- ZnO (Fm-3m): Excess molar volume parameter W_V of rocksalt MgxZn1-xO, with excess volume W_V x(1-x) over a straight line between rocksalt ZnO and MgO (positive is expansion), from Mg fractions x of about 0.25 to 0.71 and pure MgO. The uncertainty is 0.016, so it is within two standard deviations of zero: value (experimental) 0.025 cm3/mol